Simulation summary

Mn3Fe2O2F8 (P-421m) by a study of an altermagnet's splitting in HSE06 (with r2SCAN's k-mesh correction) (remark: from a coarse k-mesh) -> average altermagnetic spin splitting (HSE06) 0.195 eV
cubic ordered Ta$_{0.5}$Nb$_{0.5}$Mo (No. 225) by PBEsol -> min. optical phonon freq. at Γ (imag. as negative) 192.6 1/cm, total EPC strength λ 0.266, electron MFP at 300 K 16.41 nm
triclinic O$_9$Sc$_2$Zr$_3$ (No. 2) by r2SCAN -> volumetric mass density 5.20 g cm⁻³, decomposition energy (negative if stable) 56 meV/atom, energy of cohesion 7.35 eV per atom
tetragonal In$_2$S$_4$Zn (No. 82) by r2SCAN+rVV10 -> calculated energy band gap 2.0 eV; vs experiment: In2S4Zn (phase not stated): band gap 2.2 eV
KZnAs (P213) by r2SCAN+rVV10 -> volumetric mass density 3.88 g cm⁻³, decomposition energy (negative if stable) 95 meV/atom, energy of cohesion 2.39 eV per atom
cubic InLi$_2$Rh (No. 216) by PET-OMAD-S (machine-learned potential) -> bulk elastic modulus 79 GPa
HfZrNi2P2 (P-3m1) by r2SCAN -> volumetric mass density 8.55 g cm⁻³, energy of cohesion 5.89 eV per atom, density of states at the Fermi level 0.54 per eV per atom
Ge2Y2Te5 (P-3m1), +0.75% biaxial strain in the (0001) plane by LDA -> E$_{strain}$ 0.871 meV/atom, average in-plane stress (tensile positive) 0.622 GPa
rhombohedral BiFPo (No. 160) by r2SCAN+rVV10 -> E$_f$ -1.1 eV per atom
niccolite (AsNi), -0.75% strain applied along the [0001] axis by CHGNet 0.3.0 (machine-learned potential) -> min. optical phonon freq. at Γ (imag. as negative) 67.43 1/cm
Zn2W3O8 (P63mc) by r2SCAN -> E$_f$ -2.0 eV per atom
trigonal BiBr$_3$Rb$_4$ (No. 152) by r2SCAN+rVV10 -> volumetric mass density 4.48 g cm⁻³, energy of cohesion 2.84 eV per atom
orthorhombic Ca$_2$MgN$_3$Ni$_3$ (No. 38) by a learned potential, Reuss's bound at 300 K, on a structure that the potential relaxed and DFT didn't -> MLIP-predicted bulk modulus (Reuss average) at 300 K 101.8 GPa
Cs2AgTaS4 (Fddd) by r2SCAN+rVV10 -> volumetric mass density 4.46 g cm⁻³, decomposition energy (negative if stable) -30 meV/atom, energy of cohesion 4.43 eV per atom
cubic NbW$_3$ (No. 221) by PET-OMat-S (machine-learned potential) -> mean atomic volume 17 Å^3/atom
tetragonal As$_4$InNaSi$_2$ (No. 82) by r2SCAN+rVV10 -> net spin moment 0.0 μ_B/atom
KSr2Au3Bi3 (P63/mcm) by r2SCAN -> volumetric mass density 8.47 g cm⁻³, decomposition energy (negative if stable) 8 meV/atom, energy of cohesion 3.08 eV per atom, density of states at the Fermi level 0.16 per eV per atom
monoclinic Hf$_2$NbSn$_3$Ti$_2$ (No. 12) by LDA -> net spin moment 0.0 μ_B/atom
rhombohedral BeK$_4$P$_2$ (No. 166) by HSE06 -> E$_f$ -0.4 eV per atom
tetragonal BeCuEuSi$_2$ (No. 129) by PBE -> volumetric mass density 5.91 g cm⁻³, decomposition energy (negative if stable) 31 meV/atom, energy of cohesion 4.05 eV per atom, density of states at the Fermi level 0.43 per eV per atom
trigonal ordered In$_{0.5}$Ga$_{0.5}$Se (No. 156), two-dimensional (2D) nanosheet, 1-layer by r2SCAN+D3(BJ) -> avg. NN distance r$_{NN}$ 2.556 Å, vertical height h between the lowest and highest atoms 5.074 Å, a 3.876 Å
orthorhombic KNaO (No. 70) by r2SCANh -> calculated energy band gap 3.1 eV
monoclinic HfN$_2$O$_2$W (No. 7) by HSE06@PBE -> calculated direct gap E$_g$,dir 2.258 eV
hexagonal BaGe$_3$ (No. 194) by r2SCAN -> solar-weighted absorptance of a planar surface 47 %, Q$_{LSP}$ (−ε′/ε″) at 800 nm 0.38, reflectivity at 800 nm 50 %, visible light transmittance of a film 10 nm thick 39 %
Sr3N2 (P-3m1) by r2SCAN -> calculated energy band gap 0.0 eV
α-Ti (No. 194), biaxially strained by -2.4% in the (0001) plane by r2SCAN -> calculated energy band gap 0.0 eV; vs experiment: unstrained Ti (P63/mmc): band gap 0 eV (a metal, no gap)
tetragonal LaLi (No. 123) by PBEsol -> transverse elastic wave velocity in the polycrystal 1.637 km/s, elastic-constant Debye temperature T$_D$ 179.8 K
trigonal CdPbSe$_3$Sn (No. 156) by PBEsol -> E$_f$ -0.5 eV per atom
cubic BaPPt (No. 198), (110) surface by r2SCAN+rVV10 -> E$_{surf}$ 0.9 J/m²
orthorhombic O$_5$V$_2$ (No. 26) by r2SCAN -> ε(0) 20; vs experiment: O5V2 (Pmmn): static permittivity 14
orthorhombic B$_4$ScW (No. 71) by r2SCAN -> volumetric mass density 8.31 g cm⁻³, energy of cohesion 6.80 eV per atom, density of states at the Fermi level 0.27 per eV per atom
rhombohedral Ba$_2$K$_2$Pt (No. 166), wavelength: 633, thickness: 10 by r2SCAN, from the optical spectrum -> intraband plasma energy ħω_p 3.05 eV